Calculated properties

[r2SCAN] CuV2O6 (space group P-1), +2% uniaxial strain along [001], other dimensions held: calculated bandgap = 1.35 eV
[r2SCAN+rVV10] ordered WSe₀.₇₅S₀.₇₅Te₀.₅ (space group P1): calculated bandgap = 0.93 eV
[HSE06] NaAlSeS (space group Cc): calculated bandgap = 4.13 eV
[HSE06] Ba₂ZnBiAs (space group Cmc2₁): calculated bandgap = 0.14 eV
[HSE06] La4Ge2AsCl (space group I4/mmm): calculated bandgap = 0.00 eV
[r2SCAN] AlGeO₃ (space group P-31m): calculated bandgap = 4.10 eV
[HSE06+D3] BiSbTeSe₂ (space group R3m): calculated bandgap = 0.52 eV [measured: BiSbTeSe2 (tetradymite solid solution, R-3m): band gap 0.3 eV (77 K, scanning tunneling spectroscopy)]
[HSE06] K₂NpIr₃O₁₂ (space group R-3m): calculated bandgap = 0.00 eV
[r2SCAN0] MoF3 (space group C2/m): calculated bandgap = 2.04 eV
[HSE06] ZrSnPt3Se10 (space group P3m1): calculated bandgap = 0.00 eV
[HSE06] NbAl₂W₁₂ (space group I4/m): calculated bandgap = 0.00 eV
[HSE06] Tl₂SrUSe₄ (space group P2/m): calculated bandgap = 1.49 eV
[r2SCAN] TiRuTe (space group F-43m): calculated bandgap = 1.02 eV
[GW (G0W0@r2SCAN)] Hf₃O₃N₂ (space group Cm): calculated bandgap = 4.81 eV
[mBEEF] La3In2Ga (space group P-3m1), -0.75% uniaxial strain along [11-20]: calculated bandgap = 0.00 eV
[HSE06] Hg₂PdNpO₆ (space group C2/m): calculated bandgap = 2.47 eV
[HSE06] Cs₂CuSbSe₄ (space group Fddd): calculated bandgap = 1.60 eV
[r2SCAN] Nb5Ga13 (space group Cmmm): calculated bandgap = 0.00 eV
[HSEsol] Li₂CdTiO₄ (space group P2/c): calculated bandgap = 4.55 eV
[HSE06+D3] tetragonal strontium carbide: calculated bandgap = 2.84 eV
[r2SCANh] MgAl₂GeO₆ (space group P-3m1), -2.4% biaxial strain in the (0001) plane, other dimensions held: calculated bandgap = 2.13 eV
[HSE06] Zr₃N₂ (space group R-3m), at 3 GPa: calculated bandgap = 0.00 eV
[HSEsol] InGeTe3 (space group R-3), sheet, 1 layer: calculated bandgap = 1.54 eV
[HSE06] NaSr₃SbO₆ (space group R-3c): calculated bandgap = 4.82 eV